DFT results

We ran DFT (PBEsol) on Li2Ni3Si (space group R-3m) and found that its atomic volume is 12.0 Å³/atom.
When Fr2AgScCl6 (space group Fm-3m) is calculated with hybrid DFT (HSE06), the calculated energy gap is 4.92 eV.
We ran DFT (PBEsol) on CaH₄KRb (space group I4mm, #107) ([001]–[100] shear strain: +3.6%) and found that its wavenumber of the lowest-lying optical phonon at the Brillouin zone centre (negative if imaginary) is 64.98 cm⁻¹, its ⟨ε∞⟩ is 3.072 and its n_avg (long-wavelength limit, mean over directions) is 1.753.
When WMoRu5Ag (space group Amm2) is calculated with DFT-LDA, the average DOS within approximately ±0.2 eV of the Fermi level is 0.803 states/eV per atom.
When H₈LiNO₈P₂ (space group P2₁/c, #14) is calculated with hybrid DFT (HSE06), the calculated energy gap is 7.55 eV.
When InIrSe₃ (space group R-3, #148) is calculated with DFT (r2SCAN), the ab-plane effective electron mass is 0.42 m_0 and the electron effective mass along c is 0.46 m_0.
We ran r²SCAN+U on Co₃Cu₃O₁₆Te₂ (space group P1, #1) and found that its hole effective mass along a direction 5° from [1−10] is 1.1 m_0, its hole effective mass along a direction 4° from [110] is 4.1 m_0 and its c-axis hole effective mass is 39 m_0.
When Fe₃(SO₄)₂(OH)₅·2H₂O (space group P1, #1) is calculated with r²SCAN+U+rVV10, the 3d orbital population per Fe atom (occupied states) is 5.6, the occupied Fe 3d band center relative to the valence band maximum is -5.69 eV, the 1s orbital population per H atom (occupied states) is 0.3, the occupied H 1s band center relative to the valence band maximum is -6.54 eV, the 3p orbital population per S atom (occupied states) is 1.2 and the occupied S 3p band center relative to the valence band maximum is -6.52 eV.
When CoF₂O₂ (space group P2/c, #13) is calculated with r²SCAN+U+rVV10, the electron effective mass m* is 15.00 m_0.
Experimentally, GeIr (Pnma) has a volume of 15.37 Å³/atom (diffraction). We ran hybrid DFT (HSE06) on GeIr (space group Pnma, #62) and found that its atomic volume is 15.4 Å³/atom.
When Ru2ZrGe (space group Fm-3m) is calculated with DFT (r2SCAN) (remark: may be too low, without LO-TO splitting), the largest phonon frequency in the Brillouin zone is 306 cm⁻¹.
When In₂Ni₈P (space group P4/mmm, #123) is calculated with DFT (r2SCAN), the bare Drude plasma energy is 2.77 eV, the smallest principal value of unscreened ħω_p is 2.33 eV, the energy of the lowest plasmon mode is 16.15 eV, the plasmonic quality factor −ε1/ε2 at 633 nm is 0.51, the solar absorptance at zero transmittance is 36 % and the visible light transmission (VLT) through a 10 nm film is 27 %.
When Cr2O4F (space group C2/c) is calculated with DFT (r2SCAN), the maximum magnetic moment on an individual atom is 2.28 Bohr magnetons, the magnetization is 0.00 T and the energy of the lowest non-ferromagnetic order relative to the ferromagnetic state is -17 meV per magnetic atom.
When Bi₂MnO₈Ru (space group Cmmm, #65) (absolute temperature 300 K) is calculated with r²SCAN+U, the median mean free path of heat carriers is 28 nm, the median group velocity of heat-carrying phonons is 3.0 km s⁻¹ and the median τ of heat-carrying phonons is 9.4 ps.
We ran hybrid DFT (HSE06) on F₉O₃V₄ (space group P1, #1) and found that its calculated Eg^dir is 3.02 eV.
We ran DFT (r2SCAN) on MnPd₈Zn₂ (space group C2/m, #12) and found that its plasma frequency ωp is 3.37 eV, its √⟨v_F²⟩ is 3.69 ×10⁵ m/s, its product of resistivity and mean free path is 19.2 ×10⁻¹⁶ Ω m², its lowest plasma frequency ωp is 2.97 eV, its largest principal value of ωp is 3.92 eV and its figure of merit ρλ along the optimal transport axis is 15.5 ×10⁻¹⁶ Ω m².
When Sb₃Tb₄ (space group I-43d, #220) is calculated with r²SCAN+rVV10, the second-order elastic constant C11 is 137 GPa, the second-order elastic constant C12 is 42.9 GPa and the second-order elastic constant C44 is 29.5 GPa.
When the C_As defect in zinc-blende AsIn (Δμ at the growth limit of lowest defect ΔHf) is calculated with r²SCAN+rVV10 with HSE06 band edges, the formation energy in the 0 charge state with the Fermi level at the valence band maximum is 2.86 eV and the formation energy in the -1 charge state with the Fermi level at the valence band maximum is 2.88 eV.
We ran DFT (r2SCAN) on CuIn₂La (space group I4/mmm, #139) and found that its color coordinate L* is 85, its CIE a* is -2, its CIE b* is 6 and its chroma (C*ab) is 6.
When the Vac_B defect in BCuSe₂ (space group Pna2₁, #33) is calculated with r²SCAN with HSE06 band edges, the acceptor ionization energy (-/0) is 0.16 eV, the charge-state transition level (-/0) under the CBM is 2.45 eV, the charge-state transition level (2-/-) referenced to the VBM is 0.52 eV, the charge-state transition level (2-/-) under the CBM is 2.08 eV, the charge-state transition level (3-/2-) referenced to the VBM is 0.96 eV and the charge-state transition level (3-/2-) under the CBM is 1.65 eV.
When C₁₀H₉N₃O₃ (space group P-1, #2) is calculated with r²SCAN+rVV10 shifted to the HSE06 gap, the 589 nm refractive index for polarization 36° off the c-axis is 1.53, the refractive index at 589 nm in a direction 29° from the a axis is 1.93 and the real part of the refractive index at 589 nm with the electric field 31° off the b axis is 2.20.
We ran r²SCAN+U on Zn2V3O8 (space group P1) and found that its Pugh ratio (K/G) is 2.89, its vl is 6.72 km s⁻¹, its shear wave velocity is 3.27 km s⁻¹, its Debye velocity is 3.67 km s⁻¹, its Debye characteristic temperature is 494 K and its κ_min is 1.5 W/mK.
We ran r²SCAN+rVV10 on ZnGeF4 (space group P-1) and found that its second-order elastic constant C44 is 25.9 GPa, its second-order elastic constant C55 is 18.8 GPa, its second-order elastic constant C66 is 30.3 GPa, its second-order elastic constant C14 is 0.8 GPa, its second-order elastic constant C15 is -0.3 GPa and its second-order elastic constant C16 is -11.5 GPa.
We ran r²SCAN+U on ZnNiP2O7 (space group P-1) (at 300 K) and found that its frequency at 50% cumulative lattice thermal conductivity is 62 cm⁻¹ and its frequency at 90% cumulative lattice thermal conductivity is 193 cm⁻¹.
When AlCa₂Sn (space group P2₁/m, #11) is calculated with DFT (r2SCAN), the volume-normalised absorption cross-section of a small spherical particle in water over 400–700 nm is 16 μm²/μm³ and the volume-normalised absorption cross-section of a small spherical particle in water over 700–1350 nm is 5.3 μm²/μm³.
We ran DFT (r2SCAN) on CuNd₃S₇Si (space group P6₃, #173) (remark: without LO-TO splitting) and found that its ω_max(Γ) is 554 cm⁻¹.
When GaPt₃Si₄ (space group P6₃/mmc, #194) is calculated with DFT (r2SCAN), the E_form is -0.57 eV atom⁻¹.
When S₃SeSi₂Y₆ (space group C2/m, #12) is calculated with hybrid DFT (HSE06), the calculated energy gap is 0.00 eV.
We ran r²SCAN+SOC on holes in O₁₁PbTa₂V₂ (space group R-3m, #166) and found that its thermoelectric power (TEP) at 600 K with doping of 1e+18 per cubic centimetre is 763 uV/K, its thermoelectric power (TEP) at 600 K with doping of 1e+19 per cubic centimetre is 565 uV/K, its thermoelectric power (TEP) at 600 K with doping of 1e+20 per cubic centimetre is 370 uV/K and its thermoelectric power (TEP) at 600 K with doping of 1e+21 per cubic centimetre is 191 uV/K.
When AsInTe₃ (space group R3m, #160) is calculated with r²SCAN+rVV10, the D_calc is 5.84 g/cm³, the E_hull (compound itself excluded from the hull) is 62 meV per atom and the cohesive energy per atom is 2.80 eV atom⁻¹.
We ran hybrid DFT (HSE06) on Sr3Cu2Cd2Sb4 (space group P-3m1) and found that its calculated energy gap is 0.69 eV.
When Al₃CuY₂ (space group Cm, #8) is calculated with DFT (r2SCAN), the compression modulus is 82 GPa.